Computed values

Within r²SCAN, Mg4HfPd15 (space group P4/mmm) is found to have a reflectance at 450 nm of 62 %, a reflectance at 550 nm of 56 %, a reflectance at 633 nm of 52 % and a reflectance at 650 nm of 51 %.
Within r²SCAN, SrCuGa3 (space group I4mm) is found to have a free-carrier plasma energy without interband screening of 6.20 eV, a lowest bare plasma energy over all polarisations of 5.66 eV, a lowest plasmon frequency of 12.87 eV, a plasmonic FOM (−Re ε/Im ε) at 633 nm of 0.84, a total solar absorptance of an opaque surface of 35 % and a daylight transmittance of a 10 nm film of 32 %.
Within r²SCAN, ZrFeSi (space group Pnma, no. 62) is found to have a ρ × λ (worst axis) of 61.0 ×10⁻¹⁶ Ω m² and a spin polarization of the current of -39 %.
Within r²SCAN, ZrRu3Ga2 (space group P-3m1, no. 164) is found to have an average Bader charge of Zr of 1.63 e, an average Bader charge of Ru of -0.75 e and an average Bader charge of Ga of 0.31 e.
Within r²SCAN, Y2ScP3 (space group I4/mmm, no. 139) is found to have a 4d-projected local density of states at the Fermi level per eV per yttrium atom of 0.085, a 3d-projected local density of states at the Fermi level per eV per scandium atom of 0.086 and a 3p-projected local density of states at the Fermi level per eV per phosphorus atom of 0.077.
YMoC2 (space group Pnma, no. 62) was studied in GGA-PBEsol, where its magnetic moment equals 0.00 μB/atom.
LiAl2(OH)6Cl (space group P63/mcm, no. 193) was studied in r2SCAN+rVV10, where its rms displacement of Li along c at 298 K equals 0.169 Å, its rms vibrational amplitude of lithium in a direction perpendicular to c at 298 K equals 0.102 Å, its rms displacement of Al along c at 298 K equals 0.114 Å, its rms vibrational amplitude of aluminum in a direction perpendicular to c at 298 K equals 0.070 Å, its rms displacement of O along c at 298 K equals 0.115 Å and its rms vibrational amplitude of oxygen in a direction perpendicular to c at 298 K equals 0.086 Å.
SrAgPuS3 (space group Cmcm, no. 63) was studied in r²SCAN, where its cohesive energy equals 4.53 eV per atom, its density equals 6.20 g/cm³ and its formation energy per atom including spin-orbit coupling equals -1.721 eV per atom.
Within r2SCAN+rVV10 shifted to the HSE06 gap, HoI2Br (space group C2/m, no. 12) is found to have a long-wavelength refractive index of 2.01, an electronic part of the relative permittivity (εel) of 4.03, a RI at 589 nm of 2.08, a Δn(λ → ∞) of 0.071, a 589 nm birefringence of 0.088 and an Abbe's number of 19.
BaSr2Zn3O6 (space group C2, no. 5) was studied in GGA-PBEsol, where its lowest Γ-point phonon frequency excluding acoustic modes (imaginary reported as negative) equals 63.41 cm⁻¹, its relative permittivity εr (electronic contribution, averaged over directions) equals 4.099 and its zero-frequency electronic refractive index (directional average) equals 2.025.
SrAuAl2 (space group Cmcm, no. 63) was studied in r²SCAN, where its interband contribution to ε2 at 3 eV equals 13 and its interband contribution to ε2 at 5 eV equals 4.5.
Within HSE, CsNiCl3 (space group P63/mmc, no. 194) is found to have an electronic part of the relative permittivity (εel) of 3.04, a refraction index of 1.74, a birefringence of 0.082, an optical reflectivity at photon energies below Eg of 0.073 and an electronic polarizability of 12.5 Å³ per formula unit. Experimentally, it has a refractive index of 1.812 (at 589 nm, along c, grain immersion in white light).
Within r²SCAN, a (001)-oriented Ag2GeO3 surface (space group P212121, no. 19) (Ag termination above O, from the bulk band edges) is found to have an E_vac − E_CBM of 5.99 eV.
Hf6As2S (space group C2/m) was studied in r²SCAN, where its Re(ε) at 633 nm equals 2.9 and its imaginary part of the dielectric function at 633 nm equals 20.
Y2PdAg (space group Fm-3m, no. 225) was studied in r²SCAN, where its lowest Γ-point phonon frequency excluding acoustic modes (imaginary reported as negative) equals 55.37 cm⁻¹.
Cs2NaInF6 (space group Fm-3m) was studied in r²SCAN, where its cell volume per atom equals 17.5 Å^3/atom. When Cs2NaInF6 (Fm-3m) is measured, the volume is 17.65 Å³/atom (diffraction).
Within r²SCAN, LaPdAl3 (space group I4mm, no. 107) is found to have a CIE L* of 79, a CIE a* of 4, a b* of 2 and a CIELAB chroma C* of 4.
Within r²SCAN, TiMo7 (space group P4/mmm) is found to have a modulus of rigidity (G) of 108 GPa and a Young's modulus (Y) of 284 GPa.
Within r²SCAN, Zn3Rh3O8 (space group R-3m, no. 166) is found to have a bulk elastic modulus of 190 GPa.
Rb2K2ZnAs2 (space group R-3m, no. 166) was studied in r2SCAN+rVV10, where its minimum zinc–arsenic bond distance d_min equals 2.28 Å, its minimum potassium–arsenic bond distance d_min equals 3.25 Å and its minimum rubidium–arsenic bond distance d_min equals 3.54 Å.
Within sX-LDA, a (100)-oriented Ba2InO3F surface (space group P4/nmm, no. 129) (10.4 Å thick layer) is found to have a calculated minimum direct band gap of 2.865 eV.
Within r²SCAN, B2AsN (space group P-4m2) (+1.5% biaxial strain in the (001) plane, other dimensions held) is found to have a calculated band-gap energy of 0.22 eV.
Mg3MnO4 (space group I4/mmm, no. 139) was studied in r2SCAN+U, where its max. atomic moment equals 4.16 Bohr magnetons, its magnetisation μ0M equals 0.00 T and its ferromagnetic stabilization energy relative to the lowest competing magnetic order equals -48 meV per magnetic atom.
Within r2SCAN+D3(BJ), a nanosheet of Ga2Se3 (space group C2/m, no. 12) (2 layers thick) is found to have a cleavage energy of 0.27 J m⁻².
Within r²SCAN, NaAuF4 (space group I4/mcm, no. 140) is found to have a number of 5d electrons per gold atom in filled states of 8.6, an Au 5d-band center vs. VBM (occupied states) of -2.81 eV, a number of 2p electrons per fluorine atom in filled states of 5.6 and a F 2p-band center vs. VBM (occupied states) of -2.97 eV.
a (001)-oriented Cu2AuGaTe4 surface (space group I-42m, no. 121) (half a plane of Cu termination above 2 Te) was studied in r2SCAN+rVV10, where its direction-averaged surface stress (tensile positive) equals 0.3 N/m.
The (010) surface of Y2Au5F21 (space group P2/c) (ending in 2 F over 2 F, Au, 2 F, Au2F4 and 2 F) was studied in r²SCAN, where its specific surface energy equals 0.28 J m⁻².
Ag2MnS3 (space group Cc, no. 9) was studied in r²SCAN, where its vib. free energy (50 K) equals 29 meV/atom, its vib. free energy (100 K) equals 22 meV/atom, its vib. free energy (200 K) equals -3 meV/atom, its vib. free energy (298 K) equals -39 meV/atom, its vib. free energy (600 K) equals -191 meV/atom and its vib. free energy (1000 K) equals -453 meV/atom.
Within the study of adsorption in HSE06 (starting from r2SCAN+rVV10's structures), a (0001)-oriented Si2Te3 surface (space group P-31m, no. 162) is found to have a HSE06 adsorption energy of CO of 0.03 eV.
Within LAK, LuScTa2O8 (space group P2, no. 3) (-0.75% biaxial strain parallel to (100)) (remark: doubtful) is found to have an electron effective mass m* of 1.84 m_e.
Within r2SCAN+rVV10, C11H10N2O2 (space group Cc) is found to have an effective electron mass in the c direction of 3.2 m_e and an effective electron mass along a* of 23 m_e.
rhombohedral Zn2GeO4 was studied in r²SCAN, where its self-trapping energy EST of a hole equals 0.51 eV and its hole polaron level depth (ε_pol − E_VBM) equals 1.45 eV.